Calculated properties

* AgErSi [No. 189]: r²SCAN resistivity × MFP, worst axis 119 ×10⁻¹⁶ Ω m²
* InPt2Y6 [No. 71]: r²SCAN Y 4d PDOS per atom integrated over occupied states 2.0, centre of gravity of the occupied Y 4d states with respect to the Fermi energy -1.73 eV, Pt 5d PDOS per atom integrated over occupied states 8.9, centre of gravity of the occupied Pt 5d states with respect to the Fermi energy -3.81 eV, In 5s PDOS per atom integrated over occupied states 1.2, centre of gravity of the occupied In 5s states with respect to the Fermi energy -5.73 eV
* Sn4S5 [No. 87], (112) surface plane: r2SCAN+rVV10 surface formation energy 0.3 J m⁻²
* Ni2MgO3 [No. 164]: r2SCAN+U effective mass of electrons in the (001) plane 1.8 m_e, electron m* (∥ c) 2.5 m_e
* C16H12Ag2N8 [P-1]: r2SCAN+rVV10 (remark: without LO-TO splitting) maximum zone-center phonon frequency (no LO-TO splitting) 3119 cm⁻¹
* RhSeF [No. 12]: r2SCAN and r2SCAN+rVV10 static relative permittivity 12
* Al2SSe2 [No. 9], -1% (010) biaxial strain: r²SCAN strain energy per atom 1.169 meV/atom, direction-averaged in-plane stress σip (positive for tension) -0.782 GPa
* Ag2CuMg3 [No. 123]: PET-MAD-S 1.6 (machine-learned potential) volume 17 Å3/atom
* Al2Zn2Pr [No. 139]: r²SCAN root-mean-square displacement of praseodymium along the c axis at 298 K 0.082 Å, √⟨u_⊥c²⟩ of Pr at 298 K 0.071 Å, root-mean-square displacement of zinc along the c axis at 298 K 0.087 Å, √⟨u_⊥c²⟩ of Zn at 298 K 0.089 Å, root-mean-square displacement of aluminum along the c axis at 298 K 0.086 Å, √⟨u_⊥c²⟩ of Al at 298 K 0.088 Å
* PaLaPbO2 [No. 107]: r²SCAN total magnetic moment per atom 0.2 μ_B/atom
* ErSb/AlGaSb2(001) metal-semiconductor junction: r2SCAN with HSE06 band edges (remark: this method failed a lab check: a barrier's change between two contacts on one III–V crystal; this method failed a lab check: a barrier's change between two nitrides or other such compounds on Si or Ge; 4f levels left out) n-type Schottky barrier height 0.827 eV, p-type Schottky barrier height 0.0211 eV
* AuAsO4 [No. 15], CB electrons: HSE06 + spin-orbit coupling thermoelectric power (TEP) at 300 K with doping of 1e+18 per cubic centimetre -700 uV/K, thermoelectric power (TEP) at 300 K with doping of 1e+19 per cubic centimetre -502 uV/K, thermoelectric power (TEP) at 300 K with doping of 1e+20 per cubic centimetre -310 uV/K, thermoelectric power (TEP) at 300 K with doping of 1e+21 per cubic centimetre -150 uV/K
* Mg3Pt2Ga3 [Cmcm]: r²SCAN imaginary part of the dielectric constant due to interband transitions at 0.5 eV 131, imaginary part of the dielectric constant due to interband transitions at 0.75 eV 80, imaginary part of the dielectric constant due to interband transitions at 1 eV 44, imaginary part of the dielectric constant due to interband transitions at 1.25 eV 29, imaginary part of the dielectric constant due to interband transitions at 1.5 eV 22, imaginary part of the dielectric constant due to interband transitions at 2 eV 14
* PdNiFe2 [No. 123], (100) surface plane, terminated by FePd over FeNi: r²SCAN work function 4.5 eV
* Al2Rh6B [No. 225], (111) surface plane, d_slab = 4.5 Å: r2SCAN+SOC work function 4.9 eV
* MnMo4V5 [No. 123]: r²SCAN real part ε1 of the complex permittivity for 633 nm light -0.16, imaginary permittivity ε″ at 633 nm 28
* Pb3Nb4 [No. 139]: PET-OMat-S (machine-learned potential) (remark: without LO-TO splitting) maximum zone-center phonon frequency (no LO-TO splitting) 206 cm⁻¹
* Cs2TaBr6 [Fm-3m], (110) surface, 7.5 Å film: SOGGA work function 3.7 eV
* ordered Ba0.5Sr0.5O [No. 166], missing O atom (VO): r2SCAN with HSE06 band edges (remark: further charges may be stable) free-to-bound emission linewidth at 300 K (hole capture in charge state +1) 0.48 eV
* Zn2Pt3Mn [No. 123]: r²SCAN volume dependence of the magnetic moment, ∂ln m/∂ln V 0.41, K 189 GPa
* a-Ga29Se29S24Sb18: r2SCAN+rVV10 (remark: a learned potential made the glass) harmonic vibrational heat capacity per unit mass at 100 K 0.219 J/(g K), harmonic vibrational heat capacity per unit mass at 150 K 0.270 J/(g K), harmonic vibrational heat capacity per unit mass at 200 K 0.296 J/(g K), harmonic vibrational heat capacity per unit mass at 250 K 0.311 J/(g K), harmonic vibrational heat capacity per unit mass at 300 K 0.320 J/(g K), harmonic vibrational heat capacity per unit mass at 400 K 0.330 J/(g K)
* Ag3PS4 [No. 31], -1% (100) biaxial strain: GGA-PBEsol strain energy per atom 1.130 meV/atom, direction-averaged in-plane stress σip (positive for tension) -0.873 GPa
* Ni2ZnSe3 [No. 164]: r²SCAN imaginary part of the dielectric constant due to interband transitions at 0.5 eV 57, imaginary part of the dielectric constant due to interband transitions at 0.75 eV 32, imaginary part of the dielectric constant due to interband transitions at 1 eV 22, imaginary part of the dielectric constant due to interband transitions at 1.25 eV 21, imaginary part of the dielectric constant due to interband transitions at 1.5 eV 27, imaginary part of the dielectric constant due to interband transitions at 2 eV 23
* Cd3BeS4 [P-43m], Ni on Cd's site: r2SCAN with HSE06 band edges emission bandwidth at 300 K for electron capture by a center of charge +1 0.39 eV
* Ce2O2Te [P-3m1]: r²SCAN total magnetic moment per atom 0.4 μ_B/atom
* NiMn3As2 [No. 26]: r²SCAN volume 15 Å3/atom
* CeSeCl [No. 129]: SevenNet-l3i5 (machine-learned potential) volume 25 Å3/atom
* SnZn2O4 [No. 65], Eu substituting for Zn (EuZn), under the most favorable growth conditions for the defect: r2SCAN with HSE06 band edges (remark: further charges may be stable) formation energy E_f of the defect with charge +1 for a Fermi level at the top of the valence band -1.14 eV
* Sc2TeSe [Cm]: r²SCAN crystal density 5.303 g/cm3, mean distance to the closest neighbouring atom 2.780 Å, lattice parameter along the a axis 13.54 Å, lattice parameter b 7.807 Å, cell parameter along the c axis 8.345 Å, β angle of the conventional unit cell 122.6 deg
* CuLi6B4O10 [No. 1]: r2SCAN+U volume 9 Å3/atom; vs observed: volume = 9.40 Å³/atom (153 K, diffraction)
* GaIr2Sr2Si [No. 99]: r²SCAN density of states within about 0.4 eV of the Fermi energy 0.452 states/eV per atom
* trigonal Te [No. 152]: r2SCAN+rVV10 phonon contribution to the Helmholtz free energy (T = 50 K) 14 meV/atom, phonon contribution to the Helmholtz free energy (T = 100 K) 5 meV/atom, phonon contribution to the Helmholtz free energy (T = 200 K) -28 meV/atom, phonon contribution to the Helmholtz free energy (T = 298 K) -73 meV/atom, phonon contribution to the Helmholtz free energy (T = 600 K) -257 meV/atom, phonon contribution to the Helmholtz free energy (T = 1000 K) -561 meV/atom